Simulation summary

formula & symmetry & case & functional & remark & result & experimental value \\
\hline
α-FeSi2/H-terminated diamond(110) Schottky junction & - & - & r2SCAN with HSE06 band edges & this method failed its lab check & electron barrier 4.81 eV; hole barrier 0.49 eV & - \\
KB21H18 & C2 & - & DFT-r2SCAN & - & refractive indices for light polarised (at θ = 75° from z and φ = 180° from x) 1.673; refractive indices for light polarised (along b) 1.687; refractive indices for light polarised (at θ = 15° from z and φ = 0° from x) 1.816 & - \\
trigonal FeSnSbO6 & P-31c & - & r2SCAN+U & - & electrons per atom (filled shells, Sb 5s) 0.7; band centre from the valence band top (filled shells, Sb 5s) -8.02 eV; electrons per atom (filled shells, Sb 5p) 1.0; band centre from the valence band top (filled shells, Sb 5p) -4.49 eV; electrons per atom (filled shells, O 2p) 5.1; band centre from the valence band top (filled shells, O 2p) -2.48 eV & - \\
Si2CGe & Pmn21 & -1.2% uniaxial strain along [010] & DFT-HSE06 & - & volume 14.8 Å³/atom & - \\
moschelite (mercurous iodide) & - & - & r2SCAN+rVV10 & - & energy above hull 0.0 meV/atom; cohesive energy 1.39 eV/atom; density 7.74 g/cm³; formation energy with spin-orbit coupling -0.284 eV/atom & density 7.7 g/cm³ (tetragonal), formation enthalpy -121.34 kJ/mol for Hg2I2 (298 K) \\
C18H14Cl2CoN2 & P2/c & - & r2SCAN+rVV10 & - & nearest neighbours (H–C) 1.08 Å; nearest neighbours (N–C) 1.33 Å; nearest neighbours (C–C) 1.37 Å; nearest neighbours (N–Co) 2.03 Å; nearest neighbours (Co–Cl) 2.24 Å & - \\
tetragonal MgIn3 & I4/mmm & - & DFT-HSE06 & - & theoretical band gap 0.00 eV & - \\
rhombohedral BaBi2SnS6 & R3 & - & r2SCAN+rVV10 & - & energy above hull 112 meV/atom; cohesive energy 3.73 eV/atom; density 5.28 g/cm³; formation energy with spin-orbit coupling -0.734 eV/atom & - \\
LiAl2Br8 & C2/m & - & DFT-HSE06 & - & theoretical gap of one spin 5.43 eV & - \\
tetragonal Fe(SO4)F (iron fluorosulfate) & P4/n & - & DFT-r2SCAN & - & theoretical band gap 2.10 eV & - \\
triclinic C11H17N3O4S & P-1 & - & DFT-HSE06 & - & theoretical least direct gap 3.45 eV; theoretical band gap with spin-orbit coupling 3.41 eV & - \\
SrIn2Ge & P21/m & - & DFT-r2SCAN & - & electrons per atom (filled shells, Ge 4p) 3.0; band centre from the Fermi level (filled shells, Ge 4p) -3.22 eV & - \\
monoclinic HfAu4Zn & C2/m & - & DFT-r2SCAN & - & shear modulus 39.4 GPa; Young's modulus 108 GPa; Poisson ratio 0.38; density 16.4 g/cm³; hydrostatic bulk modulus 146 GPa; universal anisotropy index 2.3 & - \\
tetragonal Fr2CuCl5 & I4mm & - & r2SCAN+rVV10 & - & energy above hull 40 meV/atom; density 4.36 g/cm³; formation energy with spin-orbit coupling -1.477 eV/atom & - \\
orthorhombic Rb2Se5 & P2_12_12_1 & - & r2SCAN+rVV10 & - & bulk modulus 16 GPa & - \\
monoclinic W2Ga3Al4 & C2/m & - & DFT-r2SCAN & - & plasma frequency 3.11 eV; rms Fermi velocity 4.78 ×10⁵ m/s; resistivity times mean free path 26.1 ×10⁻¹⁶ Ω m²; lowest plasma frequency 2.90 eV; highest plasma frequency 3.32 eV; resistivity times mean free path along best axis 23.9 ×10⁻¹⁶ Ω m² & - \\
monoclinic Tl2GaF8 & C2/m & - & DFT-r2SCAN & - & wavelength (dip in reflectance) 560 nm; reflectance (dip in reflectance) 2 % & - \\
cubic Sr2FeAsO6 & Fm-3m & - & r2SCAN+U & - & bulk modulus 177 GPa & - \\
hexagonal CuH (copper hydride) & P6_3mc & - & SCAN & - & volume 7.8 Å³/atom & volume 8.36 Å³/atom (diffraction) \\
Ba2Pt2Sn & C2/c & - & DFT-r2SCAN & - & mean interband ε2 from 800 to 2500 nm 25 & - \\
monoclinic La6BiSb2Se3 & C2/m & - & r2SCAN+rVV10 & - & plasma frequency 3.39 eV; rms Fermi velocity 5.63 ×10⁵ m/s; resistivity times mean free path 24.9 ×10⁻¹⁶ Ω m²; lowest plasma frequency 3.22 eV; highest plasma frequency 3.68 eV; resistivity times mean free path along best axis 21.3 ×10⁻¹⁶ Ω m² & - \\
Bi2ScAlO6 & R3 & +1.5% biaxial strain in the (0001) plane & DFT-r2SCAN & - & lowest optical phonon at the zone centre (negative if imaginary) 69.01 cm⁻¹; mean electronic relative permittivity 5.404; long-wavelength refractive index (mean over directions) 2.325; birefringence (extraordinary less ordinary index) -0.069 & - \\
orthorhombic TiPd3Au4 & Immm & - & DFT-r2SCAN & - & mean Bader charge (Ti) 1.63 e; mean Bader charge (Pd) -0.24 e; mean Bader charge (Au) -0.23 e & - \\
hexagonal Nb3S4 & P6_3/m & - & DFT-r2SCAN & - & net magnetic moment 0.00 μB/atom & - \\